Simulation summary

At the r²SCAN level, dysprosium borate (space group P-1, No. 2) shows a volume per atom of 10.1 Å3/atom.

According to r2SCAN+rVV10, Pt2Se6Zr (space group P-3m1, No. 164) has a volume per atom of 22.6 Å3/atom.

According to HSE, Mg2Ga3AlN4 (space group P3m1) has a volume per atom of 11.5 Å3/atom.

At the rev-vdW-DF2 level, sphalerite (zinc sulphide) shows a volume per atom of 19.8 Å3/atom. As measured, ZnS (F-43m) has a volume of 20.51 Å³/atom (diffraction).

At the GGA-PBE level, magnesium germanium nitride (space group R-3m, No. 166) (+1.6% uniaxial strain along [0001]) shows a volume per atom of 9.9 Å3/atom.

According to r2SCAN+D4, I2Te2Th (space group C2/m, No. 12) has a volume per atom of 41.0 Å3/atom. Experiment gives it a volume of 39.44 Å³/atom (diffraction).

At the r2SCAN+rVV10 level, K2SrP6 (space group P6/mmm) shows a volume per atom of 28.0 Å3/atom.

At the r2SCANh level, Ba3Fe2O9Rh (space group P63mc, No. 186) shows a volume per atom of 12.9 Å3/atom.

According to r²SCAN, LiOsO3 (space group Pmma) has a volume per atom of 10.4 Å3/atom.

According to PET-OMAD-S (machine-learned potential), As2CaMg2 (space group P-3m1, No. 164) has a volume per atom of 22.9 Å3/atom. In the lab, As2CaMg2 (P-3m1) shows a volume of 23.26 Å³/atom (diffraction).

At the DFT-LDA level, Al4As3Sb (space group I-42m, No. 121) shows a volume per atom of 23.7 Å3/atom.

According to r2SCAN+D4, zinc iodate (space group P21, No. 4) has a volume per atom of 14.4 Å3/atom.

According to DFT-LDA, bcc vanadium has a volume per atom of 12.5 Å3/atom. Experimentally, it has a volume of 13.83 Å³/atom (298 K, diffraction).

At the r²SCAN level, neodymium tantalate (space group P21, No. 4) (no spin) shows a volume per atom of 13.3 Å3/atom. In the lab, NdTaO4 (C2/c) shows a volume of 13.12 Å³/atom (diffraction).

According to r²SCAN, B2SSc2 (space group R-3m, No. 166) has a volume per atom of 12.9 Å3/atom.

According to r2SCAN+rVV10, ILa2Ni (space group P63/mmc, No. 194) (no spin) has a volume per atom of 30.8 Å3/atom.

At the PET-OMAD-S (machine-learned potential) level, InGaN2 (space group R-3m) shows a volume per atom of 11.0 Å3/atom.

At the GGA-PBEsol level, B2 cobalt aluminide (+1.6% biaxial strain in the (001) plane) shows a volume per atom of 11.5 Å3/atom.

According to GGA-PBE, Fe2O3 (space group Imm2) has a volume per atom of 16.0 Å3/atom. As measured, Fe2O3 (R-3c) has a volume of 10.04 Å³/atom (diffraction).

At the AM05 level, C15 TaV2 (space group Fd-3m) shows a volume per atom of 14.6 Å3/atom. Experimentally, it has a volume of 15.29 Å³/atom (diffraction).

According to r2SCAN+rVV10, BiCl6CuK2 (space group R3, No. 146) has a volume per atom of 28.4 Å3/atom.

At the r²SCAN level, P4O6 (space group I-43m) shows a volume per atom of 20.9 Å3/atom. Experimentally, P4O6 (P21/m) has a volume of 16.60 Å³/atom (diffraction).

According to HSE06+D3, Cl3IZr (space group Pc, No. 7) has a volume per atom of 30.9 Å3/atom.

At the GGA-PBEsol level, TaNbAl2 (space group Fm-3m) shows a volume per atom of 16.4 Å3/atom.

At the r2SCAN+rVV10 level, Tl4BaI6 (space group P4/mmm) shows a volume per atom of 39.5 Å3/atom.

At the r²SCAN level, MgMnSe2 (space group P2221, No. 17) shows a volume per atom of 20.3 Å3/atom.

According to r2SCAN+U, NaLiV2O4 (space group Amm2) has a volume per atom of 9.8 Å3/atom.

At the GGA-PBEsol level, BInSb2 (space group P-4m2, No. 115) shows a volume per atom of 25.4 Å3/atom.

At the SevenNet-0 (machine-learned potential) level, RuCoSi4 (space group P4/mmm) shows a volume per atom of 13.9 Å3/atom.

According to r²SCAN, N3TaV2 (space group P-6m2, No. 187) has a volume per atom of 9.3 Å3/atom.

According to r²SCAN, B2GeIr5Zn2 (space group P4/mbm, No. 127) has a volume per atom of 12.7 Å3/atom.

According to MACE-MPA-0 (machine-learned potential), wurtzite GaN (space group P63mc) has a volume per atom of 11.7 Å3/atom. Measurements on GaN (P63mc) find a volume of 11.52 Å³/atom (diffraction).